formula & symmetry & case & measured & theory & remark & result \\
\hline
Cs2UI4Cl2 & No. 12 & - & - & r2SCAN+U & - & quadrupole coupling size (I) 244 MHz; highest NQR line (I) 71.3 MHz; field gradient Vzz (Cl) 3.70 ×10²¹ V/m²; field gradient's asymmetry (Cl) 0.53; quadrupole coupling size (Cl) 7.31 MHz; highest NQR line (Cl) 3.82 MHz \\
MgRh2IrO6 & No. 146 & at 300 kelvin & - & r2SCAN & - & lattice thermal conductivity 22 W/(m K); isotopically pure lattice thermal conductivity 22 W/(m K); lattice thermal conductivity in 100 nm grains 11 W/(m K); lattice thermal diffusivity 7.6 mm²/s; isochoric heat capacity 2.87 MJ/(m³ K); heat capacity weighted anharmonic linewidth percent of frequency 0.69 \\
rock-salt SrO & Fm-3m & -1.2% biaxial strain in the (110) plane & unstrained SrO (Fm-3m): volume = 14.99 Å³/atom (diffraction) & PET-OMAD-S (machine-learned potential) & - & volume 16.5 Å³ per atom \\
molybdenum dinitride & No. 194 & - & - & r2SCAN & - & bulk over shear modulus 1.61; longitudinal sound speed 9.37 km/s; transverse sound speed 5.46 km/s; mean sound speed 6.06 km/s; Debye temperature 854 K; minimum lattice thermal conductivity 2.5 W/(m K) \\
CdZnSSe & No. 160 & uniaxial strain ∥ [0001]: -3% & Cd0.5Zn0.5S0.5Se0.5 (wurtzite, P63mc): band gap = 2.45 eV (film, 300 K, optical transmission) & HSE06 & - & computed band gap 1.78 eV \\
Sc2AsS & No. 166 & - & - & r2SCAN & - & resistivity times mean free path along worst axis 15.5 ×10⁻¹⁶ Ω m² \\
InMoO4 & Cmmm & - & - & r2SCAN+U & - & magnetic moment 0.17 μB per atom \\
TiAu4Zn & No. 12 & - & - & r2SCAN & - & elastic constant (C11) 227 GPa; elastic constant (C12) 145 GPa; elastic constant (C13) 123 GPa; elastic constant (C22) 160 GPa; elastic constant (C23) 133 GPa; elastic constant (C33) 173 GPa \\
VCrCoPt & No. 47 & - & - & r2SCAN & metallic, and in good metals electrons carry most of the heat & bulk over shear modulus 1.68; longitudinal sound speed 4.79 km/s; transverse sound speed 2.76 km/s; mean sound speed 3.06 km/s; Debye temperature 384 K; minimum lattice thermal conductivity 1.0 W/(m K) \\
β-cadmium monouranate & - & - & - & r2SCAN & - & isochoric specific heat at 298 K 0.295 J/(g K) \\
monolayer HfS2 on Au(111) & - & - & - & r2SCAN+rVV10 with HSE06 band edges & this method failed a lab check: a barrier's change between two contacts, against spectra & electron barrier 0.309 eV; hole barrier 1.74 eV \\
SrFeF6 & No. 166 & - & - & r2SCAN+U & - & plasma frequency 1.69 eV; rms Fermi velocity 2.10 ×10⁵ m/s; resistivity times mean free path 37.2 ×10⁻¹⁶ Ω m²; lowest plasma frequency 1.42 eV; highest plasma frequency 2.14 eV; resistivity times mean free path along best axis 24.6 ×10⁻¹⁶ Ω m² \\